tetragonal hafnium germanate (HfGeO₄) in P-42₁m; r2SCAN; volume: 11 Å³ per atom [experimental value: HfGeO4 (I41/a): volume 10.34 Å³/atom (diffraction)]